Computed values

α-magnesium antimonide by DFT-HSE06 → calculated minimum direct band gap 1.83 eV
Al4Be2Pt5Lu3 (Immm) by DFT-r2SCAN → volume 16.1 Å³ per atom
molybdenum disilicide (F222) by DFT-PBE → theoretical density 6.21 g/cc, formation energy ΔEcp relative to the most competing phases 24 meV per atom, E_coh 5.61 eV/atom [measured: MoSi2 (tetragonal MoSi2 type, I4/mmm): density 6.28 g/cm³]
Th4Si3 (I-43d) by DFT-PBEsol → average linear CTE at 300 K from full quasi-harmonic PBEsol calculations 7.9 ppm/°C, fraction of the positive thermal expansion canceled by negative-Grüneisen modes at 300 K (PBEsol) 0.0 %, mean linear CTE mismatch vs 8 × 10⁻⁶/K (300–1000 K, PBEsol) 0.2 ppm/°C
BaAgAs (P63/mmc) by DFT-PBEsol → bulk modulus B0 52 GPa
CsCl-type ZnY, +1% biaxial strain in the (001) plane by AM05 → density of electronic states g(E) within roughly 0.2 eV on either side of the Fermi level 1.121 states/eV per atom, avg. Fermi velocity vF 2.960 10⁵ m/s, E_strain 1.231 meV per atom, mean in-plane normal stress in the tension-positive convention 1.018 GPa
TiInLiS4 (Imma) by DFT-HSE06 → calculated VBM–CBM gap 1.44 eV
Ga3BSb4 (R3m) by SevenNet-l3i5 (machine-learned potential) → volume 26.1 Å³ per atom
SnSr2S4 (Ama2) by r2SCAN+rVV10 → volume 26.7 Å³ per atom [measured: volume 26.61 Å³/atom (diffraction)]
delta-lithium aluminate by time-dependent LDA → main EELS peak energy (TDDFT) 24.5 eV
Zr2LiNaS5 (C2/m) by r2SCAN+rVV10 → net spin moment 0.00 μB per atom
zinc blende aluminum arsenide (F-43m) by DFT-PBE → mean clamped-ion dielectric constant 9.560, isotropically averaged refractive index n(λ → ∞) 3.092, birefringence n∥ − n⊥ relative to the optic axis 0.000 [measured: electronic permittivity 8.16, refractive index 3.178 (zincblende, 300 K)]
beta-mercurous molybdate (P2_1/c) by r2SCAN+rVV10 → theoretical density 7.67 g/cc, formation energy ΔEcp relative to the most competing phases 20 meV per atom, E_coh 4.08 eV/atom
IrTcTi2 (Fm-3m) by DFT-PBEsol → calculated VBM–CBM gap 0.00 eV
SnCsI2Br perovskite (P4/mmm) by MS2 → ΔEf -1.16 eV/atom
RuC2 (Pmmn) by DFT-PBEsol → density of electronic states g(E) within roughly 0.4 eV on either side of the Fermi level 0.512 states/eV per atom, GH 86.86 GPa, VRH Young's modulus 224.8 GPa, max. Γ phonon freq. (computed cell) 1442 cm^-1, intraband plasma frequency ωp (isotropic average) 4.535 eV, direction-averaged ρλ 9.905 10⁻¹⁶ Ω m²
PdSr (Pm-3m) by r2SCAN+rVV10 → ΔEf -0.51 eV/atom
CuBi2GeO6 (C2/c) by DFT-r2SCAN → theoretical density 7.03 g/cc, formation energy ΔEcp relative to the most competing phases 108 meV per atom, E_coh 4.22 eV/atom
Sn3AgBa (I4mm) by DFT-r2SCAN → ΔEf -0.44 eV/atom
Pt7Rh11B2 (Pm) by DFT-r2SCAN → ΔEf -0.09 eV/atom
anatase-type zirconia by DFT-PBEsol → wavenumber of the lowest-lying optical phonon at the Brillouin zone centre (negative if imaginary) 128.2 cm^-1, mean clamped-ion dielectric constant 4.477, κl,avg (300 K) 11.47 W/(m K), in-plane (⊥ c) lattice thermal conductivity at 300 K 14.04 W/(m K), mean κ_lat of the monoisotopic crystal at T = 300 K 11.57 W/(m K), isotropically averaged refractive index n(λ → ∞) 2.116 [measured: ZrO2 (phase not stated): electronic permittivity 4.8 (refractive index squared), thermal conductivity 2 W/(m K) (typical value), thermal conductivity 2 W/(m K) (ceramic, stabilised), refractive index 2.2 (at 633 nm)]
GaTi2 (P6_3/mmc) by DFT-PBE → density of electronic states g(E) within roughly 0.2 eV on either side of the Fermi level 1.167 states/eV per atom
Be5Zr (P6/mmm) by DFT-r2SCAN → theoretical density 3.63 g/cc, formation energy ΔEcp relative to the most competing phases -24 meV per atom, E_coh 4.38 eV/atom, density of states at the Fermi level 0.27 per eV per atom [measured: density 3.598 g/cm³ (X-ray density)]
Zn3Se2S (Cmc2_1) by DFT-PBEsol → calculated direct band gap 1.548 eV
B2TeO6 (P2_1/c) by DFT-HSE06 → calculated VBM–CBM gap 5.45 eV
O3-sodium cobalt oxide, +1% biaxial strain in the (0001) plane by DFT-r2SCAN → E_strain 2.197 meV per atom, mean in-plane normal stress in the tension-positive convention 3.901 GPa
ZnHg3Se2S2 (Pm) by DFT (LDA) → volume 24.8 Å³ per atom
Hf2NiIr4Pt (P4/mmm) by DFT-r2SCAN → formation energy ΔEcp relative to the most competing phases 20 meV per atom, density of states at the Fermi level 0.51 per eV per atom
Ca6ZrO8 (Fm-3m) by DFT-r2SCAN (remark: without LO-TO splitting) → highest phonon wavenumber at q = 0 (without LO–TO splitting) 608 cm^-1
CdZn3Se4 (Cm) by DFT-PBEsol → a-axis length 15.08 Å, unit-cell edge length b 4.053 Å, length of lattice vector c 7.045 Å, theoretical density 5.436 g/cc, average nearest-neighbor distance ⟨dNN⟩ 2.466 Å, cell angle beta (conventional cell) 117.7 deg
rhombohedral CrCl3 (R-3) by r2SCAN+rVV10 → theoretical density 2.98 g/cc, formation energy ΔEcp relative to the most competing phases -301 meV per atom, E_coh 3.51 eV/atom [measured: CrCl3 (hexagonal): density 2.87 g/cm³ (298 K); CrCl3 (phase not stated): cohesive energy 3.19 eV per atom (heats of formation)]
Ca (P63/mmc) by anisotropic Eliashberg theory in PBEsol → Tc (aniso. Eliashberg) 0.0 K